DFT results

Formula & Space group & System & Method & Remark & Mean atomic volume [A^3/atom] & experimental value \\
\hline
Ti$_2$Mo$_2$CN & Imm2, No. 44 & - & DFT-PBE & - & 12.7 & - \\
B2 CaTl & - & - & DFT-PBEsol & - & 27.7 & volume = 28.47 Å³/atom (diffraction) \\
glaserite-type K$_3$LuV$_2$O$_8$ & - & - & r2SCAN+rVV10 & - & 15.6 & volume = 16.07 Å³/atom (293 K, diffraction) \\
Cu$_3$TaTe$_2$Se$_2$ & Cmm2, No. 35 & - & r2SCAN+D4 & - & 24.1 & - \\
RbO3Br & R3m & -0.5% biaxial strain in the (0001) plane & WC & - & 17.9 & - \\
BiThOF5 & P21/m & - & DFT-r2SCAN & - & 16.4 & - \\
ordered Zn$_{0.75}$Hg$_{0.25}$Te & P$\bar{4}$3m, No. 215 & - & DFT-PBEsol & - & 29.5 & - \\
Ag$_2$GaS$_2$Cl & Cmc2$_1$, No. 36 & - & r2SCAN+rVV10 & - & 21.9 & - \\
ordered Na$_{0.375}$Li$_{0.625}$F & F222, No. 22 & - & DFT-PBEsol & - & 9.8 & - \\
TiP2 & Pnma & - & DFT-PBEsol & - & 13.7 & - \\
2H-MoSSe & - & -1% biaxial strain in the (0001) plane & GFN1-xTB (tight binding) & doubtful: it relaxed to a cell whose proportions differ from the given one's by over 8% & 18.6 & - \\
ordered Hf$_{0.5}$Zr$_{0.5}$OSe & P2$_1$, No. 4 & - & DFT-r2SCAN & - & 16.5 & - \\
KYS2 & R-3m & +0.5% uniaxial strain along [11-20] & WC & - & 25.2 & unstrained KYS2 (R-3m): volume = 25.54 Å³/atom (293 K, diffraction) \\
scandium hafnium titanium nitride (ScHfTi$_2$N$_4$) & R3m, No. 160 & - & DFT-r2SCAN & - & 10.4 & - \\
LaMn$_2$Al$_2$ intermetallic & I4/mmm, No. 139 & - & DFT-r2SCAN & - & 20.8 & - \\
cesium cobalt oxide (Cs$_2$CoO$_3$) & Cmcm, No. 63 & - & r2SCAN+U & - & 22.4 & - \\
sodium hafnium molybdenum oxide (Na$_4$HfMo$_4$O$_{16}$) & I4$_1$/a, No. 88 & - & DFT-r2SCAN & - & 14.1 & - \\
bct Sn & I4/mmm & - & PBE+D3(BJ) & - & 27.3 & volume = 29.51 Å³/atom (diffraction) \\
RbCrSe2 & R-3m & - & r2SCAN+rVV10 & - & 24.4 & - \\
CsCl-type LaTl & - & - & DFT-PBEsol & - & 30.1 & volume = 30.49 Å³/atom (diffraction) \\
Ni$_7$Ga$_5$ intermetallic & Immm, No. 71 & - & DFT-r2SCAN & - & 11.7 & - \\
K$_2$NbClF$_6$ & Fmm2, No. 42 & - & r2SCAN+rVV10 & - & 19.8 & - \\
NaLaSn & Pnma & - & DFT-r2SCAN & - & 31.2 & - \\
rock-salt ZnO & Fm-3m & - & WC & - & 9.6 & ZnO (P63mc): volume = 11.90 Å³/atom (293 K, diffraction) \\
Mn$_3$GeS$_4$ & Pm$\bar{3}$m, No. 221 & - & r2SCAN+rVV10 & - & 17.5 & - \\
V2O5 & Cmcm & - & r2SCAN+rVV10 & - & 13.7 & V2O5 (Pmmn): volume = 12.80 Å³/atom (292 K, diffraction) \\
CaY2S2F4 & I4mm & - & optB86b-vdW & - & 15.9 & - \\
SrSbSeF & C2/m, No. 12 & - & r2SCAN+rVV10 & - & 23.9 & - \\
YFe$_4$Co$_8$ intermetallic & I4/mmm, No. 139 & - & DFT-r2SCAN & - & 12.4 & - \\
H$_2$OF$_3$ & C2, No. 5 & - & r2SCAN+rVV10 & - & 10.3 & - \\
copper vanadium selenide (CuVSe$_2$) & I$\bar{4}$2d, No. 122 & - & DFT-r2SCAN & - & 21.9 & - \\
GaSCl & Pnnm & - & r2SCAN+D4 & - & 23.9 & - \\